Compound, Space group, Case, lab value, Theory, Computed VBM–CBM gap [eV]
MgB2C2, P-3m1, -, -, r2SCANh, 3.04
Sn3Bi2I6, P-3m1, -, -, HSE06 hybrid DFT, 0.61
rock-salt magnesium oxide, -, at p = 1.5 GPa, "MgO (magnesia, Fm-3m) at ambient pressure: band gap 7.8 eV", DFT (PBE), 4.60
Al2EuGe2, P-3m1, -, -, r2SCAN meta-GGA, 0.00
ULi3O4, I4/mmm, -, -, DFT (PBE), 0.57
ZnSe6, C2, -, -, HSE06 hybrid DFT, 1.86
RbTlMo2O8, P-3, -, -, HSE06 hybrid DFT, 4.62
hexagonal lanthanum chloride, P63/m, -, band gap 7.0 eV, HSE06@PBE, 6.73
Ta2O3Cl4, C2/m, -, -, r2SCAN+D4, 3.18
L10 VIr, P4/mmm, -, -, DFT (PBEsol), 0.00
B20 CoSi, P213, +1% biaxial strain in the (001) plane, -, PBE0, 0.00
lithium telluride, P-43m, -, -, HSE06 hybrid DFT, 2.95
V4Ni2O13, P-1, -, -, r2SCAN+U, 0.32
TlLiO2, I41/amd, -, -, r2SCANh, 1.19
CaMg2As2, P-3m1, +0.75% biaxial strain in the (0001) plane, -, GW (G0W0 from PBE), 1.93
ZnK2O2, Ibam, -, -, GW (G0W0 from r2SCAN), 4.50